DFT results

WSeTe, free-standing 2D crystal
functional: HSEsol
remark: doubtful
electron affinity: 3.73 eV

marcasite-type OsP2 [Pnnm]
functional: PBEsol
lowest optical phonon at the zone centre (negative if imaginary): 155.5 cm⁻¹
mean lattice thermal conductivity at 300 K: 43.99 W/(m K)
mean lattice thermal conductivity at 300 K with a single isotope of each element: 44.95 W/(m K)

tetragonal Cd3KCs2P3 [P4/nmm]
functional: HSE06
calculated least direct gap: 1.19 eV

monoclinic NiCuK2Cl6 [P21/c]
functional: a study of an altermagnet's splitting in HSE06 (with r²SCAN+rVV10's k-mesh correction)
remark: from a coarse k-mesh
mean altermagnetic splitting in HSE06: 0.026 eV

trigonal Ag3Pd2 [P-3m1]
functional: PBEsol
volume: 17.8 Å³/atom

tetragonal GaCuCl4 [P-42c], start: r²SCAN
functional: G0W0 from r²SCAN
least direct gap by G0W0 from r2SCAN: 3.89 eV
excess of the least direct gap over the band gap by G0W0 from r2SCAN: 0.09 eV

fluorite-type SrF2, -0.75% isotropic strain within the (110) plane
functional: vdW-DF-cx
mean electron mass: 0.50 m_e

tetragonal HfThO4 [I41/a]
functional: r²SCAN+rVV10
energy of formation: -3.98 eV/atom

tetragonal AgCsCl2 [I4/mcm]
functional: DD-r²SCANH with spin-orbit coupling
calculated band gap: 5.20 eV
observed: AgCsCl2 (Cmcm): band gap 4.17 eV (powder, UV-vis absorption)

trigonal Al3AsSb2 [P3m1]
functional: HSE06@PBE
calculated smallest direct gap: 1.050 eV

rhombohedral BiRbO2 [R-3m]
functional: HSE06
calculated band gap: 1.69 eV

monoclinic TiS3 [P21/m]
functional: an independent-particle absorption spectrum (r²SCAN+D4, shifted to HSE06's gap)
remark: 0.57 eV above the gap
photon energy at which absorption reaches 1 per μm: 1.64 eV

hexagonal SrBa2I3Br3 [P-6]
functional: r²SCAN+rVV10
net moment: 0.00 μB/atom

tetragonal MnCdSe2 [I-42d]
functional: r²SCAN+rVV10
energy of formation: -0.81 eV/atom

triclinic TiSrCl6 [P1]
functional: HSE06
calculated band gap: 3.40 eV

orthorhombic RbOH [Cmcm]
functional: r²SCAN
energy of formation: -1.39 eV/atom
observed: RbOH (P21/m): formation enthalpy -418.2 kJ/mol (298.15 K)

orthorhombic InK3P2 [Ibam]
functional: a fit to the RPA's screening (on r²SCAN's bands)
inverse range of the screening: 1.10 Å⁻¹

La2ZrTiO6 [P21/c]
functional: r²SCAN
largest atomic moment: 1.02 μB
magnetisation: 0.00 T
lead of parallel spins over the best other order: -25 meV per magnetic atom

orthorhombic ZnCN2 [Cmc21], temperature: 300
functional: Boltzmann equation in r²SCAN
mean lattice thermal conductivity at 300 K by the Boltzmann equation in r2SCAN: 12.14 W/(m K)

half-Heusler BiNiY
functional: LDA
volume: 21.0 Å³/atom

orthorhombic LiSi4C2N3 [Cmc21]
functional: r²SCAN
energy above competing phases: 100 meV/atom
cohesive energy: 5.80 eV/atom

CsOsSn4 [I4/mcm], (001) surface
functional: PBE
work function: 1.17 eV

rhombohedral WSSe [R3m], free-standing 2D crystal, 1 layer thick
functional: PBE+D3(BJ)
cleavage energy: 0.59 J/m2

trigonal SrNa2Se2 [P-3m1]
functional: PBEsol
density: 3.57 g/cm³